First-principles data

zinc-blende CuBr (under 1.5 GPa) was studied in B3LYP, where its computed min. direct gap equals 1.925 eV. When CuBr (γ, F-43m) at ambient pressure is measured, the band gap is 2.91 eV (298 K, direct).
Within HSE06, Al<sub>2</sub>PAs (P3m1, No. 156) (biaxial ε<sub>∥</sub> = +2.4%, (11-20) plane) is found to have a computed min. direct gap of 2.545 eV.
Within r2SCAN, GeSiO4 (P-421m) is found to have a computed min. direct gap of 3.778 eV.
Within WC, Sr2TiSnO6 (I4/m) is found to have a computed min. direct gap of 3.097 eV.
2H-YCuO2 (P63/mmc) was studied in HSE06, where its computed min. direct gap equals 3.733 eV.
Within GFN1-xTB (tight binding), InB<sub>3</sub>N<sub>4</sub> (P-43m, No. 215) is found to have a computed min. direct gap of 3.891 eV.
rock-salt SrS (under 2 GPa) was studied in GW (G0W0@PBE), where its computed min. direct gap equals 4.297 eV. Measurements on SrS (NaCl structure, Fm-3m) at ambient pressure find a smallest direct gap of 4.83 eV (2 K, at X).
Within PBE, WMoSe<sub>2</sub>Te<sub>2</sub> (Imm2, No. 44) ([001] axis strained by +3%, remaining dimensions unchanged) is found to have a computed min. direct gap of 0.889 eV.
defect chalcopyrite CdGa<sub>2</sub>S<sub>4</sub> (I-4, No. 82) (under 6 GPa) was studied in TASK, where its computed min. direct gap equals 3.910 eV. When CdGa2S4 (thiogallate, I-4) at ambient pressure is measured, the smallest direct gap is 3.25 eV (300 K, forbidden transition, optical).
Within LDA, GaBP2 (R3m) (+3% biaxial strain in the (0001) plane, other dimensions held) is found to have a computed min. direct gap of 0.986 eV.
ScGaN<sub>2</sub> (R-3m, No. 166) was studied in PBEsol, where its computed min. direct gap equals 2.860 eV.
The (010) surface of InGaAlP3 (Cm) (4.0 Å film) was studied in PBE0@PBE, where its computed min. direct gap equals 3.588 eV.
Ga4As3Sb (I-42m) was studied in MS2, where its computed min. direct gap equals 0.580 eV. When GaAs0.75Sb0.25 (alloy, F-43m) is measured, the band gap is 1.08 eV (film, 300 K, photoemission).
Within HSE06@PBE, the (10-10) surface of wurtzite MgO (P63mc) (8.6 Å film) is found to have a computed min. direct gap of 4.530 eV. Experiment gives bulk MgO (Fm-3m) a band gap of 7.7 eV (direct, optical).
Within r2SCAN, hexagonal K<sub>3</sub>Sb is found to have a computed min. direct gap of 0.825 eV. As measured, it has a band gap of 1.1 eV (hexagonal, Na3As type, n-type).
Within WC, rhombohedral LaAlO<sub>3</sub> (under 8 GPa) is found to have a computed min. direct gap of 3.808 eV. In the lab, LaAlO3 (perovskite, R-3c) at ambient pressure shows a band gap of 5.6 eV.
A 2D slab of InGaSSe (2L, θ = 180°, Se-over-hollow registry) was studied in HSE06@PBE, where its computed min. direct gap equals 1.918 eV.
Within PBE, InGaN<sub>2</sub> (R3m, No. 160) (remark: doubtful: the gap is so narrow that the bands may be crossed or inverted) is found to have a computed min. direct gap of 0.130 eV. When In0.5Ga0.5N (alloy, wurtzite, P63mc) is measured, the band gap is 1.75 eV (film, 295 K, optical absorption).
α-quartz SiO<sub>2</sub> (P3<sub>1</sub>21, No. 152) (under 8 GPa) was studied in HSE06@PBE, where its computed min. direct gap equals 8.355 eV. In experiments on SiO2 (P42/mnm) at ambient pressure, the optical gap is 8.75 eV (single crystal, 290 K, optical absorption threshold).
InAlN<sub>2</sub> (P3m1, No. 156) (biaxial ε<sub>∥</sub> = +0.8%, (0001) plane) was studied in HSE06@PBE, where its computed min. direct gap equals 2.050 eV. In the lab, Al0.5In0.5N (alloy, wurtzite, P63mc) shows an optical gap of 2.56 eV (film, sputtered on sapphire, degenerate n-type 10^20-10^21 cm-3, Burstein-Moss shifted).
B2Te5 (I4/m) was studied in HSE06, where its computed min. direct gap equals 1.474 eV.
MgCd2Zn3O6 (C222) (+1% biaxial strain in the (010) plane, other dimensions held) was studied in PBE, where its computed min. direct gap equals 0.533 eV.
zinc-blende YN was studied in GW (G0W0@PBE), where its computed min. direct gap equals 2.928 eV. As measured, YN (Fm-3m) has a smallest direct gap of 1.45 eV (powder, optical absorption edge).
SrSeO<sub>4</sub> (F-43m, No. 216) was studied in PBEsol, where its computed min. direct gap equals 3.024 eV.